DFT results

| compound | space group | case | theory | remark | computed band gap [eV] | measured |
|---|---|---|---|---|---|---|
| tetragonal GaBP2 | P-4m2, #115 | -1% biaxial strain in the (001) plane | B3PW91 | - | 1.4 | - |
| cubic diamond (carbon) | - | at 12 GPa | HSE06@PBE | - | 5.3 | C (diamond, Fd-3m) at ambient pressure: band gap = 5.3 eV (298 K) |
| tetragonal Cs4MoO5 | I4, #79 | - | HSE06 hybrid DFT | - | 4.4 | - |
| monoclinic SrAc2S4 | Cc, #9 | - | HSE06 hybrid DFT | - | 3.3 | - |
| orthorhombic ErCd2In | Cmcm, #63 | - | r2SCAN meta-GGA | 4f levels left out | 0.0 | - |
| TlAlTi3O8 | R-3m | - | HSE06 hybrid DFT | - | 3.6 | - |
| beta-MgPd3 | Pm-3m, #221 | - | DFT (PBEsol) | - | 0.0 | - |
| SnGeO3 | R-3 | start: r²SCAN | GW (G0W0@r²SCAN) | - | 3.5 | - |
| zinc-blende boron phosphide | - | - | HSE06 hybrid DFT | - | 2.1 | band gap = 2.0 eV (298 K) |
| Ge3Si | P3m1 | -1.5% biaxial strain in the (0001) plane | GFN1-xTB (tight binding) | doubtful: the gap is so narrow that the bands may be crossed or inverted | 0.0 | - |
| cristobalite-type BAsO4 | I-4 | - | HSE06@PBE | - | 6.5 | - |
| hexagonal SrMg2N2 | P6_3/mmc, #194 | - | r²SCAN+rVV10 | - | 2.0 | - |
| rhombohedral Cd2SnSiO6 | R3, #146 | - | revPBE+D3(BJ) | - | 0.8 | - |
| wurtzite ZnO | P63mc | -0.5% biaxial strain in the (0001) plane | DFT (PBEsol) | - | 0.7 | unstrained ZnO (P63mc): band gap = 3.2 eV (300 K) |
| rhombohedral Cs2AgCrI6 | R-3m, #166 | - | r²SCAN+rVV10 | - | 1.0 | - |
| rhombohedral BaPbZr2O6 | R3, #146 | - | HSE06 hybrid DFT | - | 4.9 | - |
| orthorhombic InAl5P2As4 | Pmm2, #25 | +2.4% biaxial strain in the (010) plane | GW (G0W0@PBE) | - | 1.7 | - |
| CsCl-type LaZn | Pm-3m, #221 | - | r²SCAN+SOC | - | 0.0 | band gap = 0 eV (B2, a metal, no gap) |
| rhombohedral NaNCO | R3m, #160 | at 8 GPa | HSE06@PBE | - | 6.2 | - |
| cubic cesium auride (CsAu) | Pm-3m, #221 | +2.4% biaxial strain in the (110) plane | PBE+SOC | - | 0.8 | unstrained CsAu (Pm-3m): band gap = 2.5 eV |
| orthorhombic WMoCu5Ir | Amm2, #38 | - | BLYP | - | 0.0 | - |
| cubic PaIrSn | F-43m, #216 | - | r2SCAN meta-GGA | - | 0.2 | - |
| GeSiO4 | P-421m | (100) surface, 8.7 Å film | HSE06@PBE | - | 4.7 | - |
| cuprite cuprous oxide | - | at 4 GPa | DFT (PBEsol) | - | 0.6 | Cu2O (cuprite, Pn-3m) at ambient pressure: band gap = 2.1 eV |